DFT results

DFT-r2SCAN run on zinc diarsenide (space group #96) finished: cell volume per atom = 23.3 A^3/atom; vs experiment: ZnAs2 (P21/c): volume 23.29 Å³/atom (diffraction)
DFT-r2SCAN run on Ca4Pd3Ag (space group #123) finished: ε1 at 633 nm = -12, ε″(633 nm) = 7.0
DFT-r2SCAN run on AlMo4Se8 (space group #216) finished: minimum aluminum–selenium bond distance d_min = 2.40 Å, minimum molybdenum–selenium bond distance d_min = 2.46 Å
DFT-r2SCAN run on Pd3Pt2Au (space group #123) finished: Js = 0.15 T, P(EF) = -8 %
TASK run on Sn2LaTaO6 (space group #148) finished: average electron effective mass = 1.00 m_e
r2SCAN+U shifted to the HSE06 gap run on Ag2Ni3Cl8 (space group #12) finished: zero-frequency electronic refractive index = 1.92, optical permittivity ε_opt = 3.68, RI at 589 nm = 1.97, long-wavelength refractive-index anisotropy = 0.016, Δn(589 nm) = 0.020, Abbe number = 26
r2SCAN+rVV10 run on amorphous Ge85Al10La5 oxide (remark: a learned potential made the glass) finished: mean Born effective charge (BEC) on aluminum atoms = 2.83 e, mean Born effective charge (BEC) on germanium atoms = 3.34 e, mean Born effective charge (BEC) on lanthanum atoms = 4.02 e, mean Born effective charge (BEC) on oxygen atoms = -1.72 e
r2SCAN+rVV10 run on C20H24N2O6S2 (space group #2) finished: minimum hydrogen–nitrogen bond distance d_min = 1.02 Å, minimum carbon–hydrogen bond distance d_min = 1.08 Å, minimum carbon–oxygen bond distance d_min = 1.22 Å, smallest carbon–carbon separation d_min = 1.39 Å, minimum oxygen–sulfur bond distance d_min = 1.43 Å
r2SCAN with spin-orbit coupling, self-consistent run on CuCoCr3Te6 (space group P312) finished: K (self-consistent r2SCAN+SOC) = 1.94 MJ/m³, MAE per magnetic atom (r2SCAN, self-consistent) = 0.762 meV
r2SCAN+rVV10 run on film of Cmcm ScGe (010) on F-43m CuCl (110) (remark: this method failed a lab check: work of separation) finished: work of interfacial separation = 1.15 J m-2
DFT-r2SCAN run on Ti5Nb2Mo5 (space group C2/m) finished: hyperbolic bandwidth = 0.00 eV, mean imaginary part of the interband dielectric function from 800 to 2500 nm = 63
r2SCAN+rVV10 run on film of P212121 Ag2SiO3 (011) on P42/mnm TiO2 (100) finished: work of interfacial separation = 1.08 J m-2, shortest interatomic distance across the interface = 1.97 Å, interfacial dipole energy = -1.60 eV